First-principles data

crystal & symmetry & functional & remark & result & experiment \\
\hline
tetragonal copper zinc tin sulfide & P$\bar{4}$2c & r²SCAN & - & gap slope with pressure 39.0 meV/GPa; calculated gap slope with log volume -3.01 eV; calculated least direct gap slope with log volume -3.01 eV; hydrostatic bulk modulus 77.2 GPa & Cu2ZnSnS4 (ordered kesterite, I-4): bulk modulus = 74 GPa (300 K, high-pressure powder XRD) \\
Rb$_{2}$KRhCl$_{6}$ & P$\bar{3}$m1 & r2SCAN+rVV10 & - & gap slope with pressure -70.5 meV/GPa; calculated gap slope with log volume 0.81 eV; calculated least direct gap slope with log volume 0.81 eV; hydrostatic bulk modulus 11.5 GPa & - \\
monoclinic potassium dichromate(VI) & C2/c & r²SCAN & - & gap slope with pressure -6.7 meV/GPa; calculated gap slope with log volume 0.16 eV; calculated least direct gap slope with log volume 0.11 eV; hydrostatic bulk modulus 23.8 GPa & - \\
tetragonal Hf$_{2}$Ni$_{4}$Sb$_{4}$Zr & I$\bar{4}$2m & r²SCAN & - & gap slope with pressure 1.3 meV/GPa; calculated gap slope with log volume -0.16 eV; calculated least direct gap slope with log volume -0.50 eV; hydrostatic bulk modulus 120 GPa & - \\
Cu2CoCrO4 & P-3m1 & r2SCAN+U & - & gap slope with pressure 10.9 meV/GPa; calculated gap slope with log volume -1.89 eV; calculated least direct gap slope with log volume -2.07 eV; log moment slope with log volume 0.35; hydrostatic bulk modulus 173 GPa & - \\
tetragonal BaCu$_{2}$S$_{2}$ & I4$_{1}$/amd & r²SCAN & - & gap slope with pressure -23.5 meV/GPa; calculated gap slope with log volume 0.95 eV; calculated least direct gap slope with log volume 1.11 eV; hydrostatic bulk modulus 40.5 GPa & - \\
monoclinic KO$_{12}$P$_{4}$Pr & C2/c & r²SCAN & 4f levels left out & gap slope with pressure 133 meV/GPa; calculated gap slope with log volume -3.86 eV; calculated least direct gap slope with log volume -3.86 eV; hydrostatic bulk modulus 28.9 GPa & - \\
Zn(H2PO2)2·H2O & P21/c & r²SCAN & - & gap slope with pressure 4.5 meV/GPa; calculated gap slope with log volume -0.15 eV; calculated least direct gap slope with log volume -0.55 eV; hydrostatic bulk modulus 34.4 GPa & - \\
monoclinic BiGeInO$_{5}$ & C2/c & r²SCAN & - & gap slope with pressure 44.6 meV/GPa; calculated gap slope with log volume -4.82 eV; calculated least direct gap slope with log volume -4.75 eV; hydrostatic bulk modulus 108 GPa & - \\
orthorhombic BaCa$_{2}$MgSe$_{4}$ & Cmcm & r2SCAN+rVV10 & - & gap slope with pressure -42.5 meV/GPa; calculated gap slope with log volume 1.95 eV; calculated least direct gap slope with log volume 1.16 eV; hydrostatic bulk modulus 45.9 GPa & - \\
hexagonal MoN$_{2}$Zn & P6$_{3}$/mmc & r²SCAN & - & gap slope with pressure 11.5 meV/GPa; calculated gap slope with log volume -3.16 eV; calculated least direct gap slope with log volume -3.24 eV; hydrostatic bulk modulus 275 GPa & - \\
C18H18Cu3N18Na2O6 & P-1 & r2SCAN+rVV10 & - & gap slope with pressure -19.6 meV/GPa; calculated gap slope with log volume 0.26 eV; calculated least direct gap slope with log volume 0.51 eV; log moment slope with log volume 0.03; hydrostatic bulk modulus 13.3 GPa & - \\